Computed values

| Crystal | Symmetry | System | measured | Functional | Result |
|---|---|---|---|---|---|
| CuS2 | Pnnm, no. 58 | - | - | r2SCAN | second-order elastic constant C11 159 GPa; second-order elastic constant C12 78.2 GPa; second-order elastic constant C13 54.0 GPa; second-order elastic constant C22 116 GPa; second-order elastic constant C23 65.0 GPa; second-order elastic constant C33 119 GPa |
| Ta3VC2Si2 | Pm, no. 6 | - | - | PBEsol | lowest ω_opt(Γ) (< 0 if imaginary) 115.9 1/cm; electron-phonon coupling strength λ 0.558; electron MFP at 300 K 4.620 nm |
| HgCr2O4 | I4_1/amd, no. 141 | -1% isotropic strain within the (100) plane | unstrained HgCr2O4 (Fd-3m): volume 11.53 Å³/atom (293 K, diffraction) | r2SCAN | volume per atom 11.6 Å³/atom |
| Ti5Ge2As2 | Cmce, no. 64 | - | - | r2SCAN | ε_2 at 0.5 eV excluding the intraband (Drude) term 75; ε_2 at 0.75 eV excluding the intraband (Drude) term 48; ε_2 at 1 eV excluding the intraband (Drude) term 35; ε_2 at 1.25 eV excluding the intraband (Drude) term 26; ε_2 at 1.5 eV excluding the intraband (Drude) term 21; ε_2 at 2 eV excluding the intraband (Drude) term 14 |